{"formula": "YRb3F7", "sg": "Cm", "xc": "r²SCAN", "theoretical bandgap [eV]": 1.37}
{"formula": "Re (10-10)/SrMnO3 (111) stack", "xc": "r2SCAN+rVV10", "remark": "this method failed a lab check: work of separation", "W_sep [J/m^2]": 2.96}
{"formula": "InNiY", "sg": "P-62m", "xc": "r²SCAN", "mean atoms-in-molecules (AIM) basin volume for Y [Å3]": 15.9, "mean atoms-in-molecules (AIM) basin volume for Ni [Å3]": 20.3, "mean atoms-in-molecules (AIM) basin volume for In [Å3]": 23.8}
{"formula": "Al4Cu2Ru", "sg": "I4/mmm", "xc": "GGA-PBEsol", "density of states within about 0.2 eV of the Fermi energy [states/eV per atom]": 0.482, "Voigt–Reuss–Hill shear modulus [GPa]": 67.52, "Hill-averaged Young's modulus [GPa]": 174.4, "c11 [GPa]": 210.5, "c12 [GPa]": 100.4, "c13 [GPa]": 117.2}
{"formula": "Co3CuAl2", "sg": "P3m1", "case": "at 6 GPa", "xc": "PBEsol+SOC", "remark": "doubtful", "net magnetization [μ_B/atom]": 0.28}
{"formula": "MoCeO4Cl", "sg": "Pc", "experiment": "volume = 15.71 Å³/atom (297 K, diffraction)", "xc": "r2SCAN+U", "atomic volume [Å3/atom]": 15.8}
{"formula": "Cs2HF", "sg": "R-3m", "xc": "r2SCAN+rVV10", "energy spacing of the two uppermost valence bands [eV]": 2.80}
{"formula": "RhHgAgF6", "sg": "P-31c", "xc": "r2SCAN shifted to the HSE06 gap", "refractive index perpendicular to the c axis at 589 nm": 1.97, "RI at 589 nm (along c)": 1.79}
{"formula": "Tl2Cu3RuF12", "sg": "C2/m", "xc": "r²SCAN", "atomic volume [Å3/atom]": 15.8}
{"formula": "CoCu3Cl2F6", "sg": "C2/m", "xc": "r2SCAN+U", "energy above hull (E_hull) [meV atom⁻¹]": 82, "crystal density [g/cm3]": 4.31}
{"formula": "holmium chromate", "sg": "I4_1/amd", "xc": "HSE", "crystal density [g/cm3]": 6.01, "energy relative to the most stable decomposition products [meV atom⁻¹]": -8}
{"formula": "cubic hafnium tungstate", "case": "F_O center, 4a site (0.48, 0.48, 0.48), most favorable growth conditions for the defect", "xc": "r2SCAN with HSE06 band edges", "remark": "further charges may be stable", "midgap formation energy [eV]": -0.23}
{"formula": "SnGeSe4", "sg": "P-42c", "xc": "r2SCAN+rVV10", "energy spacing of the two uppermost valence bands [eV]": 0.27}
{"formula": "Ca2In2O5", "sg": "Ima2", "xc": "r²SCAN", "r²SCAN bandgap excluding SOC [eV]": 1.52}
{"formula": "praseodymium oxyselenide", "sg": "P-3m1", "case": "n-type carriers", "xc": "r2SCAN + spin-orbit coupling", "S (300 K, doping 1e+18 cm⁻³) [μV/K]": -493, "S (300 K, doping 1e+19 cm⁻³) [μV/K]": -298, "S (300 K, doping 1e+20 cm⁻³) [μV/K]": -124, "S (300 K, doping 1e+21 cm⁻³) [μV/K]": -31}
{"formula": "PbNb2O6", "sg": "P-31m", "xc": "r²SCAN", "net magnetization [μ_B/atom]": 0.00}
{"formula": "In10SnS14", "sg": "Pm", "xc": "r2SCAN shifted to the HSE06 gap", "refractive index extrapolated to infinite wavelength": 2.76, "high-frequency dielectric constant": 7.63, "real part of the complex refractive index at 589 nm": 3.11, "zero-frequency electronic birefringence Δn(0)": 0.067, "birefringence at 589 nm": 0.140, "direct-transition absorption onset at α = 1 × 10⁴ cm⁻¹ [eV]": 1.88}
{"formula": "In3P2As", "sg": "I4/mmm", "xc": "PET-OMat-S (machine-learned potential)", "formation energy per atom [eV atom⁻¹]": 0.01}
{"formula": "Tm(OH)2Cl", "sg": "Pnma", "xc": "r2SCAN+D4", "largest principal value of the lattice thermal conductivity tensor at 300 K from r²SCAN with van der Waals interactions [W m⁻¹ K⁻¹]": 8.6}
{"formula": "NpCsBS4", "sg": "P2_1/m", "xc": "r²SCAN", "electron m* (∥ a) [mₑ]": 4.9, "me* along b [mₑ]": 6.6}
{"formula": "orthorhombic gadolinium chromite", "xc": "r2SCAN+U", "O rms displacement from equilibrium along a, ⟨u_a²⟩^(1/2), at 298 K [Å]": 0.072, "b-axis RMS displacement of O at 298 K [Å]": 0.072, "O c-axis RMS displacement at 298 K [Å]": 0.071}
{"formula": "PdIr5", "sg": "P4/mmm", "xc": "PET-OMat-S (machine-learned potential)", "formation energy per atom [eV atom⁻¹]": 0.04}
{"formula": "orthorhombic NiTiSi", "xc": "r2SCAN + spin-orbit coupling", "remark": "The undoped crystal's own electrons and holes change the coefficient by 10 μV/K or more up to 10²¹ per cm³ at 300 K, up to 10²¹ at 600 K and up to 10²¹ at 900 K, and the second set's often at heavier doping and lower temperature too. Those values, of which some even have their sign reversed, hang on the overlap, and on giving electrons and holes the same relaxation time. HSE06 gives these bands no gap", "undoped a-axis Seebeck coefficient at 300 K [μV/K]": 18, "undoped a-axis Seebeck coefficient at 600 K [μV/K]": 3, "undoped a-axis Seebeck coefficient at 900 K [μV/K]": -23, "intrinsic Seebeck coefficient along the b axis at 300 K [μV/K]": -30, "intrinsic Seebeck coefficient along the b axis at 600 K [μV/K]": -27, "intrinsic Seebeck coefficient along the b axis at 900 K [μV/K]": -13}
{"formula": "HgCd3S3Te", "sg": "Pc", "xc": "r²SCAN", "average distance d_avg from Hg to the 4 nearest atoms [Å]": 2.636, "average distance d_avg from Cd to the 4 nearest atoms [Å]": 2.623}